Simulation summary

Task: estimate the r2SCAN+rVV10 result for MgGa₂S₄ (magnesium thiogallate) (R3̄m).
Answer: volume 20.6 Å³/atom
Experiment gives MgGa2S4 (C2/c) a volume of 20.81 Å³/atom (diffraction).

Task: estimate the PET-OMAD-S (machine-learned potential) result for NaCl-type thallium(I) bromide.
Answer: volume 35.2 Å³/atom
Experiment gives TlBr (Pm-3m) a volume of 31.52 Å³/atom (diffraction).

Q: What does HSEsol give for CsSe₂Tl (I4̄m2)?
A: The calculated Eg (direct) is 1.19 eV and the density is 6.24 g/cm^3.

Task: estimate the DD-r2SCANH with spin-orbit coupling result for CsF₃Li₂ (Cmc2₁).
Answer: minimum direct energy gap less the fundamental gap with the dielectric-dependent hybrid DD-r²SCANH 0.00 eV